Experimental results

Ga3Ti (D022, I4/mmm, 8 atoms per cell) by measurement -> volume of the conventional unit cell 125 Å³
P2Pb2O7 (P-1, 44 atoms per cell, diffraction) by measurement -> volume of the conventional unit cell 610 Å³
C6H13O5N (P-1, 50 atoms per cell, 120 K, diffraction) by measurement -> volume of the conventional unit cell 412 Å³
CaBPO5 (P3121, 24 atoms per cell, powder X-ray diffraction) by measurement -> volume of the conventional unit cell 256 Å³